Simulation summary

- Ti(AsO4)F (C2/c), at 600 K: r2SCAN lattice thermal conductivity (κl) along [100] 3.9 W m⁻¹ K⁻¹, lattice contribution to the b-axis thermal conductivity 1.8 W m⁻¹ K⁻¹, phonon thermal conductivity parallel to c 3.6 W m⁻¹ K⁻¹
- YAlO2S (No. 99), at 600 K: r2SCAN lattice thermal conductivity (κl) along [100] 12 W m⁻¹ K⁻¹, lattice contribution to the b-axis thermal conductivity 12 W m⁻¹ K⁻¹, phonon thermal conductivity parallel to c 8.3 W m⁻¹ K⁻¹
- Mg2Al2S5 (No. 164), at 300 K: r2SCAN+rVV10 lattice thermal conductivity (κl) along [100] 15 W m⁻¹ K⁻¹, lattice contribution to the b-axis thermal conductivity 15 W m⁻¹ K⁻¹, phonon thermal conductivity parallel to c 1.5 W m⁻¹ K⁻¹
- ThTe2I2 (No. 12), at 300 K: r2SCAN+rVV10 lattice thermal conductivity (κl) along [100] 0.85 W m⁻¹ K⁻¹, lattice contribution to the b-axis thermal conductivity 1.2 W m⁻¹ K⁻¹, phonon thermal conductivity parallel to c 0.51 W m⁻¹ K⁻¹
- BaGeP2 (No. 122), at 300 K: r2SCAN+rVV10 κL 1.6 W m⁻¹ K⁻¹, isotopically pure lattice thermal conductivity 1.7 W m⁻¹ K⁻¹, lattice thermal conductivity including grain-boundary scattering (100 nm grains) 1.2 W m⁻¹ K⁻¹, lattice thermal diffusivity (D_lat) 1.1 mm²/s, isochoric heat capacity per unit volume 1.48 MJ/(m³ K), heat-capacity-weighted mean anharmonic linewidth relative to frequency (%) 2.7
- LiSmP4O12 (No. 15), at 300 K: r2SCAN κL 3.2 W m⁻¹ K⁻¹, isotopically pure lattice thermal conductivity 3.2 W m⁻¹ K⁻¹, lattice thermal conductivity including grain-boundary scattering (100 nm grains) 2.3 W m⁻¹ K⁻¹, lattice thermal diffusivity (D_lat) 1.5 mm²/s, isochoric heat capacity per unit volume 2.07 MJ/(m³ K), heat-capacity-weighted mean anharmonic linewidth relative to frequency (%) 1.7
- BaSrCa2Te4 (No. 10), at 300 K: r2SCAN+rVV10 lattice thermal conductivity (κl) along [100] 4.7 W m⁻¹ K⁻¹, lattice contribution to the b-axis thermal conductivity 4.9 W m⁻¹ K⁻¹, phonon thermal conductivity parallel to c 4.9 W m⁻¹ K⁻¹
- Pr3Au3Sb4 (I-43d), at 600 K: r2SCAN+rVV10 κL 0.92 W m⁻¹ K⁻¹, isotopically pure lattice thermal conductivity 0.94 W m⁻¹ K⁻¹, lattice thermal conductivity including grain-boundary scattering (100 nm grains) 0.71 W m⁻¹ K⁻¹, lattice thermal diffusivity (D_lat) 0.57 mm²/s, isochoric heat capacity per unit volume 1.61 MJ/(m³ K), heat-capacity-weighted mean anharmonic linewidth relative to frequency (%) 3.1
- TlNdMo2O8 (No. 126), at 300 K: r2SCAN κL 1.2 W m⁻¹ K⁻¹, isotopically pure lattice thermal conductivity 1.2 W m⁻¹ K⁻¹, lattice thermal conductivity including grain-boundary scattering (100 nm grains) 1.1 W m⁻¹ K⁻¹, lattice thermal diffusivity (D_lat) 0.57 mm²/s, isochoric heat capacity per unit volume 2.02 MJ/(m³ K)
- SrMoSbO6 (No. 163), at 600 K: r2SCAN+U κL 1.8 W m⁻¹ K⁻¹, isotopically pure lattice thermal conductivity 1.8 W m⁻¹ K⁻¹, lattice thermal conductivity including grain-boundary scattering (100 nm grains) 1.6 W m⁻¹ K⁻¹, lattice thermal diffusivity (D_lat) 0.68 mm²/s, isochoric heat capacity per unit volume 2.65 MJ/(m³ K), heat-capacity-weighted mean anharmonic linewidth relative to frequency (%) 7.7
- beta-cerium disulfide, at 600 K: r2SCAN lattice thermal conductivity (κl) along [100] 1.5 W m⁻¹ K⁻¹, lattice contribution to the b-axis thermal conductivity 1.2 W m⁻¹ K⁻¹, phonon thermal conductivity parallel to c 1.6 W m⁻¹ K⁻¹
- Zn2SnSiAs4 (No. 121), at 300 K: r2SCAN lattice thermal conductivity (κl) along [100] 18 W m⁻¹ K⁻¹, lattice contribution to the b-axis thermal conductivity 18 W m⁻¹ K⁻¹, phonon thermal conductivity parallel to c 15 W m⁻¹ K⁻¹
- LaPN2 (No. 15), at 300 K: r2SCAN κL 4.9 W m⁻¹ K⁻¹, isotopically pure lattice thermal conductivity 4.9 W m⁻¹ K⁻¹, lattice thermal conductivity including grain-boundary scattering (100 nm grains) 3.4 W m⁻¹ K⁻¹, lattice thermal diffusivity (D_lat) 2.7 mm²/s, isochoric heat capacity per unit volume 1.83 MJ/(m³ K), heat-capacity-weighted mean anharmonic linewidth relative to frequency (%) 2.4
- BaLa2(Te3O8)(TeO3)2 (No. 15), at 300 K: r2SCAN κL 0.98 W m⁻¹ K⁻¹, isotopically pure lattice thermal conductivity 0.98 W m⁻¹ K⁻¹, lattice thermal conductivity including grain-boundary scattering (100 nm grains) 0.89 W m⁻¹ K⁻¹, lattice thermal diffusivity (D_lat) 0.49 mm²/s, isochoric heat capacity per unit volume 2.00 MJ/(m³ K), heat-capacity-weighted mean anharmonic linewidth relative to frequency (%) 4.9
- Y2Ag2Se3S (No. 8), at 300 K: r2SCAN κL 1.5 W m⁻¹ K⁻¹, isotopically pure lattice thermal conductivity 1.5 W m⁻¹ K⁻¹, lattice thermal conductivity including grain-boundary scattering (100 nm grains) 1.1 W m⁻¹ K⁻¹, lattice thermal diffusivity (D_lat) 0.87 mm²/s, isochoric heat capacity per unit volume 1.67 MJ/(m³ K), heat-capacity-weighted mean anharmonic linewidth relative to frequency (%) 4.0
- Hf2TiNi2Rh2As4 (Pm), at 300 K: r2SCAN (remark: metallic, and in good metals electrons carry most of the heat; the lattice part leaves out scattering by electrons, so may be too high) κL 4.0 W m⁻¹ K⁻¹, isotopically pure lattice thermal conductivity 4.0 W m⁻¹ K⁻¹, lattice thermal conductivity including grain-boundary scattering (100 nm grains) 2.5 W m⁻¹ K⁻¹, lattice thermal diffusivity (D_lat) 1.6 mm²/s, isochoric heat capacity per unit volume 2.42 MJ/(m³ K), heat-capacity-weighted mean anharmonic linewidth relative to frequency (%) 1.4
- BaMnB2O5 (P21/c), at 600 K: r2SCAN+U κL 1.4 W m⁻¹ K⁻¹, isotopically pure lattice thermal conductivity 1.5 W m⁻¹ K⁻¹, lattice thermal conductivity including grain-boundary scattering (100 nm grains) 1.3 W m⁻¹ K⁻¹, lattice thermal diffusivity (D_lat) 0.53 mm²/s, isochoric heat capacity per unit volume 2.71 MJ/(m³ K), heat-capacity-weighted mean anharmonic linewidth relative to frequency (%) 5.6
- BaCuTe2O7 (No. 40), at 300 K: r2SCAN lattice thermal conductivity (κl) along [100] 6.5 W m⁻¹ K⁻¹, lattice contribution to the b-axis thermal conductivity 1.8 W m⁻¹ K⁻¹, phonon thermal conductivity parallel to c 4.8 W m⁻¹ K⁻¹
- BeZnGe2As4 (No. 121), at 600 K: r2SCAN κL 13 W m⁻¹ K⁻¹, isotopically pure lattice thermal conductivity 13 W m⁻¹ K⁻¹, lattice thermal conductivity including grain-boundary scattering (100 nm grains) 6.2 W m⁻¹ K⁻¹, lattice thermal diffusivity (D_lat) 6.8 mm²/s, isochoric heat capacity per unit volume 1.91 MJ/(m³ K), heat-capacity-weighted mean anharmonic linewidth relative to frequency (%) 1.2
- B4C (Cm), at 300 K: r2SCAN lattice thermal conductivity (κl) along [100] 150 W m⁻¹ K⁻¹, lattice contribution to the b-axis thermal conductivity 150 W m⁻¹ K⁻¹, phonon thermal conductivity parallel to c 150 W m⁻¹ K⁻¹ [experiment: B4C (rhombohedral, R-3m): thermal conductivity 28 W/(m K) (ceramic, 293 K); B4C (trigonal, R-3m): thermal conductivity 29 W/(m K)]
- GdBi2O4Br (No. 123), at 300 K: r2SCAN lattice thermal conductivity (κl) along [100] 9.2 W m⁻¹ K⁻¹, lattice contribution to the b-axis thermal conductivity 9.2 W m⁻¹ K⁻¹, phonon thermal conductivity parallel to c 1.3 W m⁻¹ K⁻¹
- Ba2AgSbO6 (No. 87), at 300 K: r2SCAN lattice thermal conductivity (κl) along [100] 2.5 W m⁻¹ K⁻¹, lattice contribution to the b-axis thermal conductivity 2.5 W m⁻¹ K⁻¹, phonon thermal conductivity parallel to c 1.2 W m⁻¹ K⁻¹
- zirconium triselenide (No. 11), at 300 K: r2SCAN+rVV10 lattice thermal conductivity (κl) along [100] 4.4 W m⁻¹ K⁻¹, lattice contribution to the b-axis thermal conductivity 7.8 W m⁻¹ K⁻¹, phonon thermal conductivity parallel to c 0.97 W m⁻¹ K⁻¹ [experiment: thermal conductivity 5.4 W/(m K) (polycrystal, 82% dense, 300 K, PPMS)]
- niobium dioxide (No. 12), at 300 K: r2SCAN lattice thermal conductivity (κl) along [100] 10 W m⁻¹ K⁻¹, lattice contribution to the b-axis thermal conductivity 14 W m⁻¹ K⁻¹, phonon thermal conductivity parallel to c 9.3 W m⁻¹ K⁻¹ [experiment: NbO2 (I41/a): thermal conductivity 3 W/(m K) (film, 68 nm, in the basal plane, 295 K, time-domain thermoreflectance), thermal conductivity 2.9 W/(m K) (film, 52 nm, along c, 295 K, time-domain thermoreflectance)]